Laboratory data

Q: What cell volume V has been measured for ZrZnCu2 (Fm-3m, Z = 4, diffraction)?
A: 236 Å³.

Task: give the experimental result for ThP (Fm-3m, 8 atoms per cell, diffraction).
Answer: cell volume V 196.9 Å³

Task: give the experimental result for MgAg (Pm-3m, Z = 1, diffraction).
Answer: cell volume V 33.7 Å³

Q: What cell volume V has been measured for V2CoH4O8 (Pnma, Z = 4, 293 K, diffraction)?
A: 704.7 Å³.

Task: give the experimental result for DySb (Fm-3m, Z = 4).
Answer: cell volume V 232.6 Å³

Q: What cell volume V has been measured for KN3 (body-centred tetragonal, I4/mcm, Z = 4)?
A: 261.8 Å³.

Task: give the experimental result for B5Pb2IO9 (Pnn2, 68 atoms per cell, 293 K, diffraction).
Answer: cell volume V 882.5 Å³

Task: give the experimental result for Rb3B12H12I (R-3m, hexagonal axes, 84 atoms per cell, diffraction).
Answer: cell volume V 1083 Å³

Task: give the experimental result for Ce2Ru4Mg17 (I-42m, Z = 2, diffraction).
Answer: cell volume V 982.1 Å³

Q: What cell volume V has been measured for NaYbSe2 (R-3m, hexagonal axes, Z = 3, 298 K, diffraction)?
A: 296.1 Å³.

Task: give the experimental result for Pd4Se (P-421c, Z = 2).
Answer: cell volume V 154.4 Å³

Task: give the experimental result for CaF2 (Fm-3m, Z = 4, X-ray powder diffraction standard).
Answer: cell volume V 163 Å³

Q: What cell volume V has been measured for (NH4)2PtCl6 (K2PtCl6 type, Fm-3m, 68 atoms per cell)?
A: 952.8 Å³.

Task: give the experimental result for GdCdPd (P-62m, 9 atoms per cell, diffraction).
Answer: cell volume V 195 Å³

Task: give the experimental result for RbCl (NaCl type, Fm-3m, Z = 4).
Answer: cell volume V 278.4 Å³

Q: What cell volume V has been measured for Sr2CoWO6 (P21/c, Z = 2, diffraction)?
A: 247.7 Å³.